{"formula": "La2Ag", "sg": "I4/mmm", "xc": "r²SCAN", "formation energy [eV per atom]": -0.18}
{"formula": "MgHg2Zn2S5", "sg": "No. 119", "xc": "PET-MAD-S 1.6 (machine-learned potential)", "formation energy [eV per atom]": -0.82}
{"formula": "Ca2Ag3In2", "sg": "C2/m", "xc": "r²SCAN", "formation energy [eV per atom]": -0.34}
{"formula": "MgVPd4", "sg": "P4/mmm", "xc": "r²SCAN", "formation energy [eV per atom]": -0.38}
{"formula": "Cs2HfCl5I", "sg": "No. 107", "xc": "HSE06", "formation energy [eV per atom]": -2.05}
{"formula": "TlAgBe2F6", "sg": "No. 15", "xc": "r²SCAN", "formation energy [eV per atom]": -2.72}
{"formula": "InAlGaAs2P", "sg": "No. 8", "xc": "LAK", "remark": "doubtful: it includes the strain energy of another functional's geometry", "formation energy [eV per atom]": -0.48}
{"formula": "ScPd", "sg": "No. 221", "experimental value": "formation enthalpy = -179 kJ/mol", "xc": "PET-MAD (a learned potential that was trained on r²SCAN), at its own relaxed structure and not DFT's", "formation energy [eV per atom]": -0.93}
{"formula": "Ba3Tb2O5Cl2", "sg": "No. 139", "xc": "r²SCAN", "formation energy [eV per atom]": -3.31}
{"formula": "tungsten tetrachloride (WCl4)", "sg": "No. 12", "experimental value": "formation enthalpy = -0.918 eV/atom (298 K)", "xc": "revTPSS", "formation energy [eV per atom]": -0.83}
{"formula": "Fe2NiIr", "sg": "No. 47", "xc": "r²SCAN", "formation energy [eV per atom]": -0.09}
{"formula": "LaHfSbO5", "sg": "No. 105", "case": "spin-restricted", "xc": "r²SCAN+rVV10", "formation energy [eV per atom]": -3.08}
{"formula": "ZrAuTl", "sg": "No. 216", "xc": "r²SCAN", "formation energy [eV per atom]": -0.36}
{"formula": "MgZn4SSe4", "sg": "I-4m2", "xc": "r²SCAN", "formation energy [eV per atom]": -0.98}
{"formula": "alpha-bismuth(III) oxide", "sg": "No. 14", "experimental value": "formation enthalpy = -573.9 kJ/mol", "xc": "HSE06", "formation energy [eV per atom]": -1.11}
{"formula": "FeCo2PdN", "sg": "No. 123", "xc": "OFR2", "formation energy [eV per atom]": -0.13}
{"formula": "Cu3Mg5TaN6", "sg": "C2", "xc": "r²SCAN", "formation energy [eV per atom]": -0.61}
{"formula": "AgHgGa2O4", "sg": "No. 187", "xc": "WC", "remark": "doubtful: it includes the strain energy of another functional's geometry", "formation energy [eV per atom]": -1.30}
{"formula": "CrGaNbVO8", "sg": "No. 8", "xc": "r²SCAN", "formation energy [eV per atom]": -2.45}
{"formula": "CsBeBr3", "sg": "No. 160", "xc": "r²SCAN+rVV10", "formation energy [eV per atom]": -1.54}
{"formula": "KPN2", "sg": "No. 122", "xc": "r²SCAN", "formation energy [eV per atom]": -0.71}
{"formula": "Ca2ZnS3", "sg": "P-3m1", "xc": "r²SCAN", "formation energy [eV per atom]": -1.82}
{"formula": "CoCu2", "sg": "No. 164", "xc": "RPA@PBEsol", "remark": "doubtful: it includes the strain energy of another functional's geometry", "formation energy [eV per atom]": 0.08}
{"formula": "SrCaGa2N2", "sg": "P4mm", "xc": "r²SCAN", "formation energy [eV per atom]": -0.76}